How well do first-principles methods describe fcc Rh?

Poisson's ratio
- calculated, rVV10: 0.255
- calculated, hybrid DFT (HSE06): 0.253
- calculated, vdW-DF-C09: 0.257
- calculated, r²SCAN+rVV10: 0.257
- calculated, HSE06+D3: 0.251
- calculated, DFT-PBE: 0.251
- calculated, PBE0: 0.245
- calculated, DFT (LDA): 0.259
- calculated, DFT-PBEsol: 0.254
- calculated, r²SCAN+D3: 0.259
- calculated, GFN1-xTB (tight binding): 0.305
- calculated, OFR2: 0.259
- calculated, DFT (r2SCAN): 0.258
- calculated, PET-OMAD-S (machine-learned potential): 0.234
- experiment: 0.27
- experiment: 0.26 (fcc, 298 K, annealed)

Cohesive energy
- calculated, DFT (r2SCAN): 5.44 eV/atom
- calculated, r²SCAN+rVV10: 5.82 eV/atom
- calculated, DFT-PBE: 5.73 eV/atom
- experiment: 5.75 eV per atom (tabulated as surface binding energy, taken equal to cohesive energy)
- experiment: 5.76 eV per atom (heat of sublimation)

Transverse speed of sound
- calculated, DFT (r2SCAN): 3.628 km/s
- calculated, optB86b-vdW: 3.61 km/s
- calculated, DFT-PBE: 3.555 km/s
- calculated, vdW-DF2: 3.13 km/s
- calculated, DFT-PBEsol: 3.72 km/s
- calculated, SCAN: 3.68 km/s
- calculated, vdW-DF-cx: 3.68 km/s
- calculated, DFT (LDA): 3.778 km/s
- calculated, PET-MAD-S 1.6 (machine-learned potential): 3.444 km/s
- calculated, revTPSS: 3.74 km/s
- calculated, PBEsol+D3(BJ)-ATM: 3.806 km/s
- calculated, rVV10: 3.47 km/s
- calculated, r²SCAN+D3: 3.67 km/s
- calculated, MS2: 3.72 km/s
- experiment: 3465 m/s, or 3.465 km/s (polycrystal, 293 K)

Entropy at 300 K
- calculated, DFT-PBE: 32.52 J/(K mol Rh)
- calculated, DFT (r2SCAN): 31.53 J/(K mol Rh)
- calculated, DFT-PBEsol: 30.71 J/(K mol Rh)
- calculated, PET-OMAD-S (machine-learned potential): 29.75 J/(K mol Rh)
- calculated, DFT (LDA): 30.35 J/(K mol Rh)
- experiment: 31.8 J/(mol K) (standard entropy, fcc, 298 K)
- experiment: 31.51 J/(mol K) (standard entropy, 298 K)
- experiment: 31.5 J/(mol K) (standard entropy, 298 K)
- experiment: 31.6 J/(mol K) (standard entropy, fcc, 298 K)

Thermal expansion at 300 K
- calculated, DFT (LDA): 7.264 10⁻⁶/K
- calculated, DFT-PBEsol: 7.691 10⁻⁶/K
- calculated, DFT (r2SCAN): 8.213 10⁻⁶/K
- calculated, DFT-PBE: 8.768 10⁻⁶/K
- calculated, PET-OMAD-S (machine-learned potential): 8.358 10⁻⁶/K
- experiment: 8.2 10⁻⁶/K (298 K)
- experiment: 8.28 10⁻⁶/K (273 to 373 K)

Heat capacity at 300 K
- calculated, PET-OMAD-S (machine-learned potential): 23.82 J/(K mol Rh)
- calculated, DFT-PBEsol: 24.69 J/(K mol Rh)
- calculated, DFT (LDA): 24.57 J/(K mol Rh)
- calculated, DFT (r2SCAN): 24.83 J/(K mol Rh)
- calculated, DFT-PBE: 25.03 J/(K mol Rh)
- experiment: 5.98 cal/(mol K) (heat capacity, fcc, 298 K)
- experiment: 25.5 J/(mol K) (heat capacity, 293 K, labelled c_v in source)
- experiment: 24.98 J/(mol K) (heat capacity, 298 K)

Lattice constant a
- calculated, B3LYP: 3.844 Å
- calculated, LAK: 3.87 Å
- calculated, DFT-PBEsol: 3.78 Å
- calculated, vdW-DF3-opt2: 3.805 Å
- calculated, RPBE: 3.853 Å
- calculated, DFT (r2SCAN): 3.804 Å
- calculated, OFR2: 3.786 Å
- calculated, rev-vdW-DF2: 3.809 Å
- calculated, r²SCANh: 3.784 Å
- calculated, hybrid DFT (HSE06): 3.778 Å
- calculated, DFT-PBE: 3.83 Å
- calculated, DFT (LDA): 3.754 Å
- calculated, MS2: 3.784 Å
- calculated, PBE0: 3.78 Å
- experiment: 3.803 Å (fcc, 298 K)

Bulk modulus
- calculated, DFT (LDA): 319.7 GPa
- calculated, DFT (r2SCAN): 283 GPa
- calculated, SevenNet-l3i5 (machine-learned potential): 268.7 GPa
- calculated, PBE0: 295 GPa
- calculated, hybrid DFT (HSE06): 295 GPa
- calculated, B3LYP: 249 GPa
- calculated, DFT-PBEsol: 297.1 GPa
- calculated, CHGNet 0.3.0 (machine-learned potential): 226.2 GPa
- calculated, RPBE: 240 GPa
- calculated, BEEF-vdW: 236 GPa
- calculated, PET-MAD, Reuss's bound at 300 K, on a structure that the potential relaxed and DFT didn't: 231 GPa
- calculated, PET-OMat, Reuss's bound at 300 K, on a structure that the potential relaxed and DFT didn't: 241 GPa
- calculated, DFT-PBE: 258 GPa
- calculated, PET-OMAD, Reuss's bound at 300 K, on a structure that the potential relaxed and DFT didn't: 286 GPa
- experiment: 270.4 GPa (measurement temperature between 1 and 300 K)

C12
- calculated, DFT (LDA): 228 GPa
- calculated, B3LYP: 173 GPa
- calculated, optB88-vdW: 184 GPa
- calculated, PET-OMAD-S (machine-learned potential): 176 GPa
- calculated, PBE+D3: 200 GPa
- calculated, PBE0: 202 GPa
- calculated, SCAN: 206 GPa
- calculated, DFT-PBEsol: 209 GPa
- calculated, optB86b-vdW: 197 GPa
- calculated, rVV10: 172 GPa
- calculated, hybrid DFT (HSE06): 205 GPa
- calculated, OFR2: 208 GPa
- calculated, DFT (r2SCAN): 200 GPa
- calculated, revPBE+D3: 205 GPa
- experiment: 194 GPa (single crystal)
- experiment: 193.5 GPa (single crystal, 300 K)

Longitudinal speed of sound
- calculated, PET-MAD-S 1.6 (machine-learned potential): 5.916 km/s
- calculated, GFN1-xTB (tight binding): 5.065 km/s
- calculated, revPBE+D3: 6.45 km/s
- calculated, DFT-PBEsol: 6.478 km/s
- calculated, optB86b-vdW: 6.31 km/s
- calculated, DFT (LDA): 6.615 km/s
- calculated, PET-OMat-S (machine-learned potential): 5.961 km/s
- calculated, DFT (r2SCAN): 6.346 km/s
- calculated, vdW-DF-cx: 6.42 km/s
- calculated, BEEF-vdW: 5.95 km/s
- calculated, SCAN: 6.44 km/s
- calculated, MS2: 6.48 km/s
- calculated, DFT-PBE: 6.167 km/s
- calculated, PBE+rVV10L: 6.281 km/s
- experiment: 6190 m/s, or 6.19 km/s (fcc, 293 K)
- experiment: 6.194 km/s (298 K)